First-principles data

With DFT (r2SCAN), we obtain for orthorhombic TiMoGe (Pmmn, no. 59) a convex hull distance ΔE_hull of 50 meV atom⁻¹, a cohesive energy of 5.19 eV per atom, an electronic density of states at the Fermi level N(E_F) of 0.57 per eV per atom, an unenhanced Sommerfeld coefficient γ of 4.05 mJ/(mol K²) and a calculated density of 7.55 g cm⁻³. With DFT (r2SCAN), we obtain for amorphous Co58Nb16Si16B10 (remark: a learned potential made the glass) a S_vib at T = 300 K of 3.12 k_B per atom and an E_ZPE of 45.9 meV atom⁻¹. Calculations on hexagonal Hf2TaMn3 (P63/mmc, no. 194) with DFT (r2SCAN) yield a convex hull distance ΔE_hull of 12 meV atom⁻¹, a cohesive energy of 5.19 eV per atom, an electronic density of states at the Fermi level N(E_F) of 0.75 per eV per atom, an unenhanced Sommerfeld coefficient γ of 10.56 mJ/(mol K²), a calculated density of 11.67 g cm⁻³ and a ΔE_f with SOC of -0.140 eV per atom. With DFT (r2SCAN), we obtain for cubic CaPt4Ag (F-43m, no. 216) a convex hull distance ΔE_hull of 0.0 meV atom⁻¹, a cohesive energy of 5.21 eV per atom, an electronic density of states at the Fermi level N(E_F) of 0.52 per eV per atom, an unenhanced Sommerfeld coefficient γ of 7.32 mJ/(mol K²), a calculated density of 14.41 g cm⁻³ and a ΔE_f with SOC of -0.574 eV per atom. Calculations on YCoSn3 (Cmmm) with DFT (r2SCAN) yield a convex hull distance ΔE_hull of 61 meV atom⁻¹, a cohesive energy of 4.05 eV per atom, an electronic density of states at the Fermi level N(E_F) of 0.55 per eV per atom, an unenhanced Sommerfeld coefficient γ of 6.50 mJ/(mol K²), a calculated density of 7.26 g cm⁻³ and a ΔE_f with SOC of -0.324 eV per atom. Calculations on Zr4PtZn3 (Pmm2) with DFT (r2SCAN) yield a convex hull distance ΔE_hull of 62 meV atom⁻¹, a cohesive energy of 4.59 eV per atom, an electronic density of states at the Fermi level N(E_F) of 0.75 per eV per atom, an unenhanced Sommerfeld coefficient γ of 14.24 mJ/(mol K²), a calculated density of 8.29 g cm⁻³ and a ΔE_f with SOC of -0.482 eV per atom. With harmonic phonons in HSE06 (as a correction to r2SCAN's), we obtain for orthorhombic NdGaO3 a S_vib (298 K, HSE06) of 102.0 J/(mol K), a harmonic vibrational specific heat C_v at T = 298 K calculated with HSE06 of 99.0 J/(mol K), a HSE06 ratio of the top to the bottom of the first phonon gap (1 if gapless) of 1.06, a highest zone-centre mode wavenumber from HSE06 neglecting LO/TO splitting of 698 1/cm, a HSE06 most negative phonon frequency (0 if no imaginary modes) of 0 1/cm and a minimum Γ-point optical mode frequency with the HSE06 hybrid functional (imaginary modes negative) of 94 1/cm. In the lab, it shows a heat capacity of 423 J/(mol K) for Nd4Ga4O12 (295 K, quoted experimental value). With DFT (r2SCAN), we obtain for orthorhombic Ba2MgAu3 (Fmmm, no. 69) a convex hull distance ΔE_hull of 75 meV atom⁻¹, a cohesive energy of 3.35 eV per atom, an electronic density of states at the Fermi level N(E_F) of 0.70 per eV per atom, an unenhanced Sommerfeld coefficient γ of 9.90 mJ/(mol K²), a calculated density of 8.34 g cm⁻³ and a ΔE_f with SOC of -0.670 eV per atom. Calculations on orthorhombic Mn5Ni (Amm2, no. 38) with DFT (r2SCAN) yield a convex hull distance ΔE_hull of 25 meV atom⁻¹, a cohesive energy of 3.54 eV per atom, an electronic density of states at the Fermi level N(E_F) of 0.46 per eV per atom, an unenhanced Sommerfeld coefficient γ of 6.48 mJ/(mol K²) and a calculated density of 6.88 g cm⁻³. With DFT (r2SCAN), we obtain for bulk CuSn a volume change relative to the constituent elements of -4.72 %, a Δ_fH of -10.00 kJ/mol and an E(compound) − E(competing phases) of -3.20 kJ/mol. Calculations on Ta3As (I-4) with DFT (r2SCAN) yield a convex hull distance ΔE_hull of 19 meV atom⁻¹, a cohesive energy of 7.07 eV per atom, an electronic density of states at the Fermi level N(E_F) of 0.48 per eV per atom, an unenhanced Sommerfeld coefficient γ of 4.52 mJ/(mol K²), a calculated density of 14.98 g cm⁻³ and a ΔE_f with SOC of -0.400 eV per atom. Calculations on orthorhombic NiCu3Al2 (Cmmm, no. 65) with DFT (r2SCAN) yield a convex hull distance ΔE_hull of 88 meV atom⁻¹, a cohesive energy of 4.19 eV per atom, an electronic density of states at the Fermi level N(E_F) of 0.34 per eV per atom, an unenhanced Sommerfeld coefficient γ of 4.86 mJ/(mol K²) and a calculated density of 6.94 g cm⁻³. With r2SCAN+rVV10, we obtain for amorphous As50Sn10Sb7Te33 (remark: a learned potential made the glass) a S_vib at T = 300 K of 5.39 k_B per atom and an E_ZPE of 22.0 meV atom⁻¹. Calculations on monoclinic Hf2Zr2VN5 (C2/m, no. 12) with PBEsol+DMFT yield an electronic specific heat coefficient of 31.97 mJ/(mol K²). With DFT-PBEsol, we obtain for rhombohedral SrCaS2 (R-3m, no. 166) a Cp (300 K) of 95.00 J/(mol K), an entropy at 298.15 K of 123.68 J/(mol K), a mean long-wavelength refractive index of 2.248 and a linear birefringence (e-ray index minus o-ray index) of 0.004. With DFT (r2SCAN), we obtain for orthorhombic La3RhAg (Cmcm, no. 63) a convex hull distance ΔE_hull of 32 meV atom⁻¹, a cohesive energy of 4.47 eV per atom, an electronic density of states at the Fermi level N(E_F) of 1.11 per eV per atom, an unenhanced Sommerfeld coefficient γ of 13.05 mJ/(mol K²) and a calculated density of 7.12 g cm⁻³. With PBEsol+DMFT, we obtain for AlB2-type TiB2 (P6/mmm) (-2.25% uniaxial strain along [11-20], other dimensions held) an electronic specific heat coefficient of 1.038 mJ/(mol K²). Experiment gives unstrained TiB2 (P6/mmm) a Sommerfeld coefficient of 1.401 mJ/(mol K²). With r2SCAN, quasi-harmonic to first order, at constant pressure, with the electrons' part, if any, we obtain for orthorhombic LaAsS (Pnma, no. 62) a r2SCAN isobaric heat capacity at 300 K of 72.0 J/(mol K). Calculations on LaMg2N2 (P-3m1) with DFT (r2SCAN) yield a convex hull distance ΔE_hull of 149 meV atom⁻¹, a cohesive energy of 4.31 eV per atom, an electronic density of states at the Fermi level N(E_F) of 0.26 per eV per atom, an unenhanced Sommerfeld coefficient γ of 3.05 mJ/(mol K²) and a calculated density of 5.02 g cm⁻³. Calculations on tetragonal MoPt6In (P4/mmm, no. 123) with DFT (r2SCAN) yield a convex hull distance ΔE_hull of 20 meV atom⁻¹, a cohesive energy of 5.62 eV per atom, an electronic density of states at the Fermi level N(E_F) of 0.54 per eV per atom, an unenhanced Sommerfeld coefficient γ of 10.24 mJ/(mol K²), a calculated density of 18.2 g cm⁻³ and a ΔE_f with SOC of -0.334 eV per atom. Calculations on MoCr4Al (F-43m) with DFT (r2SCAN) yield a convex hull distance ΔE_hull of 246 meV atom⁻¹, a cohesive energy of 3.74 eV per atom, an electronic density of states at the Fermi level N(E_F) of 0.55 per eV per atom, an unenhanced Sommerfeld coefficient γ of 7.74 mJ/(mol K²) and a calculated density of 7.23 g cm⁻³. With DFT (r2SCAN), we obtain for monoclinic Ta2FeSi2 (C2/m, no. 12) a convex hull distance ΔE_hull of 56 meV atom⁻¹, a cohesive energy of 6.48 eV per atom, an electronic density of states at the Fermi level N(E_F) of 0.43 per eV per atom, an unenhanced Sommerfeld coefficient γ of 5.05 mJ/(mol K²), a calculated density of 11.23 g cm⁻³ and a ΔE_f with SOC of -0.496 eV per atom. With PBEsol+DMFT, we obtain for orthorhombic MoPt2 (Immm, no. 71) an electronic specific heat coefficient of 4.710 mJ/(mol K²). With r2SCAN, harmonic, we obtain for tetragonal SrAu3Ga4 (P4/mmm, no. 123) an upper edge divided by lower edge of the lowest-frequency gap in the r2SCAN phonon spectrum (set to 1 without a gap) of 1, a DFT-r2SCAN zero point energy of 20.2 meV atom⁻¹ and a r2SCAN phonon entropy S_ph(298 K) of 356.8 J/(mol K).